Computed values

| crystal | space group | system | theory | result | measured |
|---|---|---|---|---|---|
| CsLuS₂ | #166 | at 600 K | r2SCAN+rVV10 | single-grain lattice thermal conductivity κl (a axis, 100 nm grain) 1.8 W/mK; grain-interior phonon thermal conductivity parallel to b at 100 nm grain size 1.8 W/mK; κL ∥ c (within one 100 nm grain) 1.1 W/mK | - |
| BaSnO3 | C2/m | - | HISS | calculated bandgap energy 4.68 eV | BaSnO3 (Pm-3m): band gap 3.15 eV (powder, diffuse reflectance) |
| ScNpO₃ | #62 | - | r2SCAN+U | electric field gradient Vzz at Sc 0.96 ×10²¹ V/m²; EFG asymmetry parameter η at the Sc site 0.44; Sc quadrupolar coupling constant CQ (absolute value) 5.10 MHz; highest-frequency Sc NQR line 1.07 MHz | - |
| SrAu4GaAl8 | P4mm | - | r²SCAN | nearest-neighbour bond length d(Au–Al) 2.60 Å; nearest-neighbour bond length d(Au–Ga) 2.62 Å; nearest-neighbour bond length d(Sr–Ga) 3.27 Å | - |
| In₃₁Bi₂₉O(001) | #8 | - | RPBE | adsorption energy of atomic hydrogen at the GGA-RPBE level 0.03 eV | - |
| La₄MgIn | #12 | - | r²SCAN | elastic stiffness constant C11 40.9 GPa; elastic stiffness constant C12 32.2 GPa; elastic stiffness constant C13 9.1 GPa; elastic stiffness constant C22 44.3 GPa; elastic stiffness constant C23 36.8 GPa; elastic stiffness constant C33 50.9 GPa | - |
| Ti₃Zn₂Al₂ | #65 | - | r²SCAN | DOS(EF) 0.52 per eV per atom | - |
| Hf₆Zn₇ | #166 | - | r²SCAN | PDOS(EF) of hafnium 5d orbitals per eV per atom of Hf 0.75; PDOS(EF) of zinc 3d orbitals per eV per atom of Zn 0.013 | - |
| Ni₂Rh₂IrPt₂ | #12 | - | r²SCAN | shear modulus of elasticity 107 GPa; tensile modulus 281 GPa; Poisson's ratio σ 0.31; volumetric mass density 15.8 g/cm3; modulus of hydrostatic compression 244 GPa; elastic anisotropy index Aᵁ 0.58 | - |
| WCo5Al4 | P4/mmm | (110) surface, 7.8 Å film | GGA-PBEsol | density of states within about 0.2 eV of the Fermi energy 0.774 states/eV per atom | - |
| Na₃TiF₈ | #63 | - | r²SCAN | V/N 13.3 Å³/atom | - |
| Ba2YCu4O8 | Cmmm | Co substituting for Cu (site 1 of 2), 25% Co | AM05 | density of states within about 0.4 eV of the Fermi energy 0.374 states/eV per atom; spin polarisation near the Fermi level -40.16 % | - |